Q: What does r²SCAN give for Ti6RhN4 [Cmcm]?
A: The principal EFG component Vzz at the Rh site is -9.15 ×10²¹ V/m² and the asymmetry parameter of the electric field gradient at Rh is 0.86.

Task: estimate the HSE06 result for Ca10N4SeS3 [P1].
Answer: E_f -1.37 eV per atom

Task: estimate the HSEsol result for TaCaO2N [Pmc2_1].
Answer: theoretical minimum direct band gap 2.66 eV
When TaCaO2N (orthorhombic perovskite, Pnma) is measured, the band gap is 2.4 eV (powder, diffuse reflectance).

Task: estimate the r²SCAN result for Pd3ScY6 [Cmc2_1].
Answer: Y 4d contribution to N(EF) in states per eV per Y atom 0.94, Sc 3d contribution to N(EF) in states per eV per Sc atom 1.19 and Pd 4d contribution to N(EF) in states per eV per Pd atom 0.13

Q: What does AMSET without the carriers' screening of phonons (r2SCAN's bands fitted to HSE06's, with spin-orbit coupling) give for Mg4Sb2Te [R-3m] (temperature: 300, bands: hse06, carriers: electrons, doping: 19)?
A: The n-type Seebeck coefficient S (10¹⁹ cm⁻³, 300 K, AMSET) is -216 μV/K, the AMSET power factor at 300 K and optimal electron doping is 7.6 μW/(cm K²), the n-type PF_max at 300 K (AMSET, best axis) is 10.1 μW/(cm K²), the thermoelectric power factor (PF) anisotropy ratio, best/worst axis, with electron doping optimised for the best axis (AMSET, T = 300 K) is 3.5 and the peak n-type ZT at 300 K with an assumed lattice thermal conductivity is 0.19.

Q: What does WC give for a (100) film of NiPt3 (thickness ~8 Å, Co replacing the outermost Ni atoms)?
A: The WF is 5.45 eV.

Task: estimate the r2SCAN+rVV10 with dielectric-dependent hybrid r2SCAN band edges result for Ga2AsP(100) [zincblende (110)]/AlGaAs2(112) [zincblende (110)], coincidence cell 2 (remark: not checked against measurements).
Answer: band offset VBM(Ga2AsP) − VBM(AlGaAs2) 0.10 eV and band offset CBM(Ga2AsP) − CBM(AlGaAs2) 0.09 eV

Q: What does r²SCAN give for the (001) surface of D022 TaNi3 [I4/mmm] (ending in 2 Ni over TaNi)?
A: The WF is 4.35 eV.

Q: What does r²SCAN give for Co3PtN [Pm-3m]?
A: The lightness (L*) is 81, the CIE a* is -6, the b* value is 6 and the C* value in CIELAB color space is 8.

Task: estimate the r2SCAN+rVV10 and HSE06 result for NpBr3 [P6_3/m].
Answer: high-frequency dielectric constant ε∞ 4.48, ionic permittivity 5.21, n 2.12, n_max − n_min 0.066, R (below Eg) 0.128 and electronic polarizability αe 15.3 Å³ per formula unit

Task: estimate the r²SCAN result for Zr2PdGa [Amm2].
Answer: optical absorption per unit volume of a small spherical particle in water between 400 and 700 nm 16 μm²/μm³ and optical absorption per unit volume of a small spherical particle in water between 700 and 1350 nm 5.4 μm²/μm³

Q: What does r²SCAN give for NbMo3CN3 [P3m1]?
A: The E_f is -0.56 eV per atom.